Computed values

CuNb2S4 (P3m1) | r2SCAN+rVV10 | ΔHf -1.11 eV/atom
C4H14Cl4HgN2 (P21/c) | r2SCAN+rVV10 | elastic constant C11 41.1 GPa | elastic constant C12 13.5 GPa | elastic constant C13 19.0 GPa | elastic constant C22 33.4 GPa | elastic constant C23 16.8 GPa | elastic constant C33 26.8 GPa
Mg4Mo3WN8 (Imm2) | r2SCAN | cell volume per atom 9.7 A^3/atom
CsNdTe2 (R-3m) | r2SCAN+rVV10 | cell volume per atom 41.1 A^3/atom [measured: volume 40.78 Å³/atom (diffraction)]
Cu2AsS4 (I-42m) | r2SCAN | ΔHf -0.19 eV/atom
Hf0.63Al0.19Si0.18O1.9 glass | r2SCAN+rVV10 (remark: a learned potential made the glass) | density 7.227 g cm⁻³ | modulus of elasticity 129.172 GPa | average cation coordination 5.637 | mean bond length 2.003 Å | energy of formation ΔEf -3.479 eV/atom
ordered Cd0.8Zn0.2Te (R3m) | a photodiode's simulation (drift-diffusion, with HSE06's gap and carriers and r2SCAN's spectrum) | photodiode 3 dB bandwidth 6.74 GHz | bandwidth-efficiency product (BEP) 3.93 GHz | photodiode saturation current density 1105.5 A/cm² | QE at 850 nm 58 %
CdZn7Se8 (F-43m) | HSE06 | magnetization M 0.00 μB per atom
Y2RuCu (Fm-3m) | r2SCAN | computed band-gap energy 0.00 eV
Y12Co5Bi (Immm) | r2SCAN | Bi 6p orbital occupancy per atom 3.9 | Bi 6p-band center vs. EF (occupied states) -3.00 eV
V3CrIn2C2 (P3m1) | r2SCAN | cell volume per atom 13.4 A^3/atom
NbV2Te6 (C2/m) | r2SCAN+rVV10 | ΔHf -0.47 eV/atom
Rb4RhO4 (I4/m) | HSE06 | computed band-gap energy 2.66 eV
ThFe2Si2 (I4/mmm) | r2SCAN | Si 3p orbital occupancy per atom 3.0 | Si 3p-band center vs. EF (occupied states) -3.40 eV
ScFe4Ge6 (Fmm2) | r2SCAN | ΔHf -0.08 eV/atom
TiSn9O20 (C2/m), Nb on Ti's site | r2SCAN with HSE06 band edges (remark: further charges may be stable; Its formation energy is below zero at every Fermi level, so either the crystal takes up this defect in bulk, or a competing phase that would limit it isn't listed) | free-to-bound emission linewidth at room temperature (hole capture in charge state 0) 0.60 eV
Y6ZrS8 (Fm-3m) | r2SCAN | g(EF) 0.43 per eV per atom
Fr3Ca2H7 (I4/mmm) | r2SCAN | pressure coefficient of the band gap dE_g/dP -46.9 meV/GPa | computed volume deformation potential of the band gap aV 0.87 eV | computed logarithmic volume derivative of the minimum direct bandgap 0.87 eV | bulk modulus (K) 18.5 GPa
Y5Sn3C (P63/mcm) | r2SCAN | net spin moment with SOC 0.54 μB per formula unit
Ag2ZrTe3 (C2/m), holes | r2SCAN + SOC (remark: The undoped crystal's own electrons and holes change the coefficient by 10 μV/K or more up to 10¹⁹ per cm³ at 600 K and up to 10²⁰ at 900 K, and the second set's often at heavier doping and lower temperature too. Those values hang on the gap, and on giving electrons and holes the same relaxation time. r2SCAN usually makes a gap too narrow) | Seebeck coefficient α for a doping density of 1e+18/cm³ at 600 K 241 μV/K | Seebeck coefficient α for a doping density of 1e+19/cm³ at 600 K 389 μV/K | Seebeck coefficient α for a doping density of 1e+20/cm³ at 600 K 218 μV/K | Seebeck coefficient α for a doping density of 1e+21/cm³ at 600 K 90 μV/K
NaAg2InCl6 (R3) | PBEsol | cell length a 6.733 Å | c 18.02 Å | density 3.987 g cm⁻³ | avg. NN distance rNN 2.566 Å
Au2Ga2SeS3 (C2) | r2SCAN (remark: has imaginary modes) | most negative phonon frequency -12 cm^-1 | ω_max 387 cm^-1 | frequency of the highest longitudinal optical (LO) mode at the Γ point 384 cm^-1
LiLaTiO4 (P4/nmm) | r2SCAN | closest Ti–O contact distance 1.77 Å | closest Li–O contact distance 2.00 Å | closest La–O contact distance 2.39 Å
BaSbO2At (Cmcm) | r2SCAN+rVV10 shifted to the HSE06 gap | refractive index along the a axis at 589 nm 2.25 | refractive index at 589 nm for light polarized along b 2.20 | c-axis refractive index at 589 nm 2.29
ordered Ba0.5Sr0.5S (R-3m) | r2SCAN+rVV10 | mean on-site interatomic force constant (IFC) for Ba 81 N/m | mean on-site interatomic force constant (IFC) for Sr 78 N/m | mean on-site interatomic force constant (IFC) for S 71 N/m
Ru2Ni6Si3Ge (Pm) | LDA | density of states within about 0.4 eV of the Fermi energy 0.614 states/eV per atom
CsHgPuSe3 (Cmcm) | r2SCAN+rVV10 | Vzz at the Cs nucleus 4.51 ×10²¹ V/m² | EFG asymmetry (Cs) 0.01 | modulus of the cesium nuclear quadrupole coupling e²Qq/h 0.374 MHz | position of the highest-frequency peak in the cesium NQR spectrum 0.080 MHz
Ti4AlC3 (P63/mmc) | r2SCAN | shear elastic modulus 149 GPa | modulus of elasticity 352 GPa | ν 0.18 | density 4.38 g cm⁻³ | bulk modulus (K) 182 GPa | universal anisotropy index A^U 0.04
NiCo6Ge (P-6m2), (0001) biaxial strain, ε = +0.75% | PBEsol+DMFT | largest long-lived d-shell local moment in the paramagnetic state 0.687 Bohr magnetons | max. d-shell μ_inst 1.566 Bohr magnetons | quasiparticle mass enhancement 2.089
Na3LiSb2Se6 (C2/m) | r2SCAN | closest Sb–Se contact distance 2.77 Å | closest Li–Se contact distance 2.79 Å | closest Na–Se contact distance 2.95 Å
Mg2Au2Bi (P4/mbm) | r2SCAN | volume-normalised absorption cross-section of a small spherical particle in water over 400–700 nm 11 μm²/μm³ | volume-normalised absorption cross-section of a small spherical particle in water over 700–1350 nm 3.5 μm²/μm³
POI3 (Pmn21) | r2SCAN+D3(BJ) | directionally averaged hole effective mass (harmonic mean) 1.100 m₀